Calculated properties

crystal	symmetry	system	method	remark	result	experiment
SbSBr	Pnma	on the r2SCAN+rVV10 structure	QSGW with the vertex	-	computed lowest direct bandgap 2.97 eV	band gap = 2.22 eV
Ta4WTe10	Cm, no. 8	substitutional Br impurity at the Te site (BrTe) (site 5 of 10), 1/30 substitution	HSE06	-	D(E) averaged from about 0.4 eV below to about 0.4 eV above EF 0.474 states/eV per atom	-
BaSr2LaRh	P4/mmm, no. 123	-	r²SCAN	-	ε2 at 0.5 eV excluding the intraband (Drude) term 49; ε2 at 0.75 eV excluding the intraband (Drude) term 33; ε2 at 1 eV excluding the intraband (Drude) term 22; ε2 at 1.25 eV excluding the intraband (Drude) term 17; ε2 at 1.5 eV excluding the intraband (Drude) term 13; ε2 at 2 eV excluding the intraband (Drude) term 12	-
YScCu4	F-43m, no. 216	-	r²SCAN	-	wavelength of the reflectance dip 480 nm; dip reflectance 47 %	-
LaBi3Mn4O12	Pm, no. 6	-	r²SCAN+U	-	lanthanum 5d occupation number per atom 1.2; occupied La 5d band center relative to the valence band maximum -4.04 eV; lanthanum 4f occupation number per atom 0.2; occupied La 4f band center relative to the valence band maximum -2.97 eV; bismuth 6s occupation number per atom 1.8; occupied Bi 6s band center relative to the valence band maximum -9.23 eV	-
C4H14N2O10Te2V2	P-1, no. 2	-	r²SCAN+U+rVV10	-	ΔEf -0.91 eV/atom	-
La3ZrSb5	P6_3/mcm, no. 193	-	r²SCAN+rVV10	-	occupied Sb 5s band center relative to the Fermi level -9.13 eV; antimony 5p occupation number per atom 3.5; occupied Sb 5p band center relative to the Fermi level -2.38 eV	-
Na2AgIn3	Pmm2, no. 25	-	r²SCAN+rVV10	-	shear modulus μ 18 GPa; Young's modulus 47 GPa	-
6H-perovskite Ba3MgSb2O9	-	300 K	r²SCAN	-	lattice thermal conductivity (kL) 3.2 W m-1 K-1; lattice thermal conductivity κl in the absence of isotopic disorder 3.3 W m-1 K-1; κph with boundary scattering for 100 nm grains 2.6 W m-1 K-1; phonon thermal diffusivity 1.4 mm²/s; constant-volume heat capacity 2.33 MJ/(m³ K); heat-capacity-weighted anharmonic linewidth-to-frequency ratio in percent 2.2	-
Pd8Al2B	C2/m, no. 12	-	r²SCAN	-	average interband ε₂ between 800 and 2500 nm 39	-
LaAsP4	P2_1/m, no. 11	electrons	r²SCAN + spin-orbit coupling	The undoped crystal's own electrons and holes change the coefficient by 10 μV/K or more up to 10¹⁹ per cm³ at 600 K and up to 10²⁰ at 900 K, and the second set's often at heavier doping and lower temperature too. Those values hang on the gap, and on giving electrons and holes the same relaxation time. r2SCAN usually makes a gap too narrow. HSE06 gives these bands a gap of 0.63 eV	thermoelectric power at 300 K and a carrier density of 1e+18 cm⁻³ -402 μV K⁻¹; thermoelectric power at 300 K and a carrier density of 1e+19 cm⁻³ -219 μV K⁻¹; thermoelectric power at 300 K and a carrier density of 1e+20 cm⁻³ -70 μV K⁻¹	-
GeRuS	Pmn2_1, no. 31	-	r²SCAN	-	S a-axis RMS displacement at 298 K 0.060 Å; square root of the b-axis mean-square displacement of S at 298 K 0.059 Å; root mean square atomic displacement (S, ∥ c, 298 K) 0.061 Å	-
La2SF4	R-3m, no. 166	-	r²SCAN	-	atomic volume 16.2 Å3/atom	-
HoOs2Si2	I4/mmm, no. 139	-	r²SCAN	-	ε2 at 0.5 eV excluding the intraband (Drude) term 46; ε2 at 0.75 eV excluding the intraband (Drude) term 33; ε2 at 1 eV excluding the intraband (Drude) term 24; ε2 at 1.25 eV excluding the intraband (Drude) term 18; ε2 at 1.5 eV excluding the intraband (Drude) term 12; ε2 at 2 eV excluding the intraband (Drude) term 7.1	-
K3Tl2InO6	C2/m, no. 12	-	MACE-MPA-0 (machine-learned potential)	-	lowest Γ-point phonon frequency excluding acoustic modes (imaginary reported as negative) 63.76 cm-1	-
zircon (ZrSiO4)	-	N-Al pair (NO–AlSi)	r²SCAN	Al_Si–N_O(+4) has rearranged away from the named sites	(+4/+3) defect level above the top of the valence band 0.41 eV	-
Pd3Zn2Al2	R-3m, no. 166	-	r²SCAN	-	L* 89; redness (a*) -2; CIELAB b* 15; CIELAB chroma 15	-
Fe3PtSb12	R-3, no. 148	-	PBE	-	magnetic moment per atom 0.12 μ_B/atom	-
Mg4SnZnO6	C2/m, no. 12	-	SevenNet-0+D3(BJ) (machine-learned potential)	-	ΔEf -2.20 eV/atom	-
ScYTa2O8	P2, no. 3	-	r²SCAN	-	lowest Γ-point phonon frequency excluding acoustic modes (imaginary reported as negative) 98.47 cm-1; ε∞ (isotropic average) 4.459; long-wavelength refractive index n∞ averaged over polarisation directions 2.112	-
Pt2NiIn4	R-3m	(10-11) surface, 10.9 Å film	PBEsol	-	computed energy band gap 0.00 eV	-
ZrTa2Ga2	P4/mbm, no. 127	-	r²SCAN	-	ε1 at 633 nm 4.8; ε2 at 633 nm 16	-
tantalum heminitride	P-3m1, no. 164	-	r²SCAN	-	ΔEf -0.91 eV/atom	Ta2N (phase not stated): formation enthalpy = -65 kcal/mol (298 K)
Ba3Mg2Cu2Sb4	P-3m1, no. 164	holes	r²SCAN + spin-orbit coupling	The undoped crystal's own electrons and holes change the coefficient by 10 μV/K or more up to 10¹⁹ per cm³ at 600 K and up to 10¹⁹ at 900 K, and the second set's often at heavier doping and lower temperature too. Those values hang on the gap, and on giving electrons and holes the same relaxation time. r2SCAN usually makes a gap too narrow. HSE06 gives these bands a gap of 0.56 eV	thermoelectric power at 600 K and a carrier density of 1e+18 cm⁻³ 138 μV K⁻¹; thermoelectric power at 600 K and a carrier density of 1e+19 cm⁻³ 197 μV K⁻¹; thermoelectric power at 600 K and a carrier density of 1e+20 cm⁻³ 96 μV K⁻¹	-